Computed values

Li3Sc3HfS8 (R-3m) | r²SCAN shifted to the HSE06 gap | ordinary index n_o at 589 nm (E ⊥ c): 2.79 | refractive index along the c axis at 589 nm: 2.50
BiOSbSr₄ (I4mm) | HSEsol | computed minimum direct band gap: 1.645 eV
AuNbZr₂ (P4/mmm) | DFT-r2SCAN | bulk modulus K: 133 GPa
Bi₅K₁₁O₁₂ (P1) | r²SCAN+rVV10 | volume: 21 Å³/atom
F₆IRb (R3̄m) | DFT-PBEsol | isotropic shear modulus μ (Hill approximation): 6.69 GPa | E_VRH: 17.45 GPa | c11: 29.12 GPa | c12: 14.07 GPa | c13: 6.04 GPa
HfTa (Fd-3m), on the lattice of HfW | PET-OMAD-S (machine-learned potential) | softest optical mode frequency at q = 0 (negative if unstable): 98.85 1/cm
Ag₃Cu₄ (I4/mmm), under biaxial strain of -1% in the (001) plane | DFT-r2SCAN | a: 2.852 Å | cell parameter along the c axis: 24.06 Å | density ρ: 9.809 g/cm3 | mean nearest-neighbour distance: 2.586 Å | smallest first-neighbour distance of silver: 2.692 Å | d_max from Ag to its first coordination shell: 3.204 Å
Se₂SmTl (R3̄m), at 300 kelvin | r²SCAN+rVV10 | lattice thermal conductivity κ_L: 1.5 W/(m·K) | lattice contribution to thermal conductivity in the isotopically pure limit: 1.6 W/(m·K) | κ_ph with boundary scattering for 100 nm grains: 1.2 W/(m·K) | lattice thermal diffusivity: 1.1 mm²/s | ρc_v: 1.37 MJ/(m³ K) | heat-capacity-weighted anharmonic phonon linewidth as a percentage of frequency: 2.5
Ba2TeSe5 (Cm), at 300 K | r²SCAN+rVV10 | lattice contribution to the thermal conductivity parallel to a: 0.75 W/(m·K) | κ_L,b: 0.95 W/(m·K) | lattice thermal conductivity along the c axis: 0.85 W/(m·K)
Ba₂S₆TiZr (R3̄m) | r²SCAN + spin-orbit coupling (remark: The undoped crystal's own electrons and holes change the coefficient by 10 μV/K or more up to 10¹⁸ per cm³ at 300 K, up to 10¹⁹ at 600 K and up to 10²⁰ at 900 K, and the second set's often at heavier doping and lower temperature too. Those values, of which some even have their sign reversed, hang on the gap, and on giving electrons and holes the same relaxation time. r2SCAN usually makes a gap too narrow. HSE06 gives these bands a gap of 0.64 eV) | undoped thermopower at 300 K with ∇T along a: -74 μV/K | undoped thermopower at 600 K with ∇T along a: -24 μV/K | Seebeck coefficient along c at zero doping and T = 300 K: -280 μV/K | Seebeck coefficient along c at zero doping and T = 600 K: -195 μV/K | Seebeck coefficient along c at zero doping and T = 900 K: -150 μV/K
AgCuIn₂S₄ (I4̄2m) | HSE06 + spin-orbit coupling | intrinsic electrical conductivity divided by the relaxation time at 600 K: 0.00012 ×10¹⁸ per Ω m s | intrinsic electrical conductivity divided by the relaxation time at 900 K: 0.0082 ×10¹⁸ per Ω m s
As₂GeSc₄Se (P2/m) | DFT-r2SCAN | absorptive part of the interband relative permittivity at 0.5 eV: 28 | absorptive part of the interband relative permittivity at 0.75 eV: 15 | absorptive part of the interband relative permittivity at 1 eV: 16 | absorptive part of the interband relative permittivity at 1.25 eV: 13 | absorptive part of the interband relative permittivity at 1.5 eV: 13 | absorptive part of the interband relative permittivity at 2 eV: 13
CsRbBr2 (R-3m), at 3 GPa | HSE06+BSE | E_b (lowest direct exciton): 0.694 eV | lowest optically allowed excitonic transition energy: 5.180 eV | refractive index at 589 nm including excitonic effects: 1.835
In₄Ir₂La₃ (P6̄) | DFT-r2SCAN | real part of the dielectric function at 633 nm: 4.3 | imaginary dielectric function ε_2(633 nm): 25
V₂C/AlN(0001̄) contact | DFT-r2SCAN | interfacial energy: 2.97 J m-2
MgO₉V₄ (P4/n) | r²SCAN+U and HSE06 | static dielectric constant κ: 10
amorphous Ta₂O₅-Al₂O₃-GeO₂ (37.4 mol% GeO₂ and 21.1 mol% Al₂O₃, balance Ta₂O₅) | r²SCAN+rVV10 (remark: a learned potential made the glass) | harmonic vibrational heat capacity per unit mass at 100 K: 0.152 kJ/(kg K) | harmonic vibrational heat capacity per unit mass at 150 K: 0.226 kJ/(kg K) | harmonic vibrational heat capacity per unit mass at 200 K: 0.286 kJ/(kg K) | harmonic vibrational heat capacity per unit mass at 250 K: 0.332 kJ/(kg K) | harmonic vibrational heat capacity per unit mass at 300 K: 0.368 kJ/(kg K) | harmonic vibrational heat capacity per unit mass at 400 K: 0.417 kJ/(kg K)
SnS2 (Fd-3m) | GW (G0W0@r²SCAN) | computed E_g^dir: 2.43 eV | renormalisation factor Z at the valence-band maximum: 0.75 | quasiparticle weight at the conduction band minimum: 0.79 | computed band-gap energy (incl. SOC): 2.31 eV | computed lowest direct energy gap with spin–orbit effects: 2.42 eV [expt.: SnS2 (P-3m1): smallest direct gap = 2.88 eV (optical measurement); SnS2 (berndtite, P-3m1): band gap = 2.1 eV]
AlKSn₅ (P1), temperature: 300 | Boltzmann equation in r²SCAN+rVV10 | average κ_L at 300 K (BTE, r2SCAN): 0.73 W/(m·K) | minimum principal component of κ_ph(300 K) from the BTE at the r²SCAN level: 0.62 W/(m·K) | κ_L anisotropy (max/min) at 300 K from the r²SCAN phonon BTE: 1.36 | average relative linewidth ⟨Γ/ω⟩ at 300 K from the r2SCAN phonon Boltzmann equation: 3.99 % | relative coherence contribution to the lattice thermal conductivity at 300 K (BTE, r2SCAN): 11.95 %
MnPt₆Zn₅ (Cmmm) | DFT-r2SCAN | computed band-gap energy (incl. SOC): 0.00 eV
CuO₃Si (Pmma), Cl_O center (2-fold site), on 1 of 18 sublattice sites | optPBE-vdW (remark: not the ground state; doubtful: it includes the strain energy of another functional's geometry) | substitution energy: 3.4 eV
CuLi₂TaTe₄ (P4̄2m) | DFT-r2SCAN | density ρ: 4.91 g/cm3 | energy above the lowest-energy combination of other phases: 27 meV/atom | E_coh per atom: 3.65 eV/atom
(100) P₅Sc surface (P2₁/m), against: InP | r²SCAN+rVV10 | semilocal ionisation potential IP = E_vac − E_V: 5.23 eV | surface EA (semi-local DFT): 4.87 eV
FeTa3S6 (P6322), neutral Fe vacancy, Fe-rich | DFT-r2SCAN | formation energy before relaxation: 0.73 eV | net magnetic moment change Δμ: 3.1 μ_B
In₃PdZn₄ (P4/mmm) | N12 | softest optical mode frequency at q = 0 (negative if unstable): -46.36 1/cm
Ac2S2Te (P-3m1), (11-20) surface, 9.7 Å film | r²SCAN+SOC | surface formation energy: 0.7 J m-2
PS₃Se₄Y₈ (R3̄m) | DFT-r2SCAN | per-atom electron population of the occupied Y(4d) states: 2.2 | per-atom electron population of the occupied P(3p) states: 3.9 | centroid of the occupied P 3p PDOS (E_F = 0): -3.72 eV | per-atom electron population of the occupied Se(4p) states: 4.7 | centroid of the occupied Se 4p PDOS (E_F = 0): -4.85 eV | per-atom electron population of the occupied S(3p) states: 4.6
Ru₅Ta₄V (P4/mmm) | DFT-r2SCAN | absorption cross section per unit volume of a small sphere in water from 400 to 700 nm: 8.0 μm²/μm³ | absorption cross section per unit volume of a small sphere in water from 700 to 1350 nm: 5.2 μm²/μm³
GeLiNi₃ (Cmcm) | DFT-r2SCAN | per-atom electron population of the occupied Ni(3d) states: 8.9 | centroid of the occupied Ni 3d PDOS (E_F = 0): -1.95 eV | per-atom electron population of the occupied Ge(4s) states: 1.5 | centroid of the occupied Ge 4s PDOS (E_F = 0): -9.81 eV | per-atom electron population of the occupied Ge(4p) states: 3.3 | centroid of the occupied Ge 4p PDOS (E_F = 0): -4.31 eV
Ga₄NiPd₃Sr₂ (P4̄m2) | DFT-r2SCAN | per-atom electron population of the occupied Ni(3d) states: 8.9 | centroid of the occupied Ni 3d PDOS (E_F = 0): -1.62 eV | per-atom electron population of the occupied Pd(4d) states: 9.4 | centroid of the occupied Pd 4d PDOS (E_F = 0): -3.46 eV | per-atom electron population of the occupied Ga(4s) states: 1.3 | centroid of the occupied Ga 4s PDOS (E_F = 0): -6.43 eV
Ba2InAsS5 (Cmc21) | r²SCAN+rVV10 | electron DOS effective mass: 1.8 m_0 | conduction-band effective DOS at 300 K: 6.1e+19 per cm³ | energy offset of the second conduction band from the first: 0.00 eV | hole effective mass m_p*: 0.98 m_0 | m*_DOS,h: 2.6 m_0 | valence band effective density of states N_v at 300 K: 1e+20 per cm³
KO₇Si₂U (P4/mbm) | r²SCAN+U | magnetic moment per atom: 0.0 μB/atom